First-principles data

Compound	Space group	Case	Theory	Theoretical energy band gap [eV]	measured
TaGeAs	I4mm, no. 107	-	r²SCAN	0.00	-
KSiBH₆	R3m, no. 160	-	r²SCAN	5.50	-
tetragonal lithium indate	-	-	PBE	2.01	optical gap 4.0 eV (from a Tauc plot, at an unstated temperature, by diffuse reflectance, on a powder)
InGa₂Se₃	Cm, no. 8	two-dimensional structure, 1 layer	HSE06@PBE	2.45	-